Calculations on the O 1s XPS peak of orthorhombic Ba$_{2}$WO$_{5}$ (Pnma) (reference: IrO2, in space group 136) with r2SCAN meta-GGA yield a binding energy from the valence band top of 527.89 eV, a binding energy shift of -2.11 eV, an initial state part of the shift of -3.42 eV and a screening part of the shift of 1.31 eV.
Calculations on a Sn dopant on a Bi site (Sn$_{Bi}$) in monoclinic Bi(HSeO$_{3}$)(SeO$_{3}$) (Cc) (growth conditions most conducive to defect formation) with r2SCAN+rVV10 with HSE06 band edges yield a formation energy with Fermi level at valence band top (charge 0) of 1.95 eV and a formation energy with Fermi level at valence band top (charge -1) of 4.17 eV.
With HSE06 hybrid DFT, we obtain for a neutral Ge antisite on the vanadium site (Ge$_{V}$) in tetragonal Ti$_{2}$VGe$_{2}$ (P4/mbm) (30 atoms per supercell) a density of states within about 0.4 eV of the Fermi level of 0.400 states/eV per atom.
With r2SCAN meta-GGA, we obtain for trigonal BaSrPt$_{2}$Ga$_{2}$ (P$\bar{3}$m1) a colour CIELAB (L*) of 78, a colour CIELAB (a*) of -6, a colour CIELAB (b*) of 4 and a colour CIELAB (C*) of 7.
Calculations on GeSb2Se4 (R-3m) with r2SCAN+rVV10 yield a formation energy of -0.2 eV/atom.
With r2SCAN meta-GGA, we obtain for monoclinic Rb$_{2}$CuV$_{2}$O$_{4}$(PO$_{4}$)$_{2}$ (P2$_{1}$/c) a volume of 14 Å³/atom. Measurements on it find a volume of 14.08 Å³/atom (100 K, diffraction).
With r2SCAN+rVV10, we obtain for RbFeS2 (C2/c) an energy above hull of 0.0 meV/atom, a cohesive energy of 4.03 eV/atom and a density of 3.27 g/cm³. As measured, it has a density of 3.21 g/cm³ (X-ray density, X-ray diffraction).
Calculations on monoclinic C$_{4}$H$_{8}$N$_{4}$ (P2$_{1}$/c) with r2SCAN+rVV10 yield a formation energy of -0.1 eV/atom.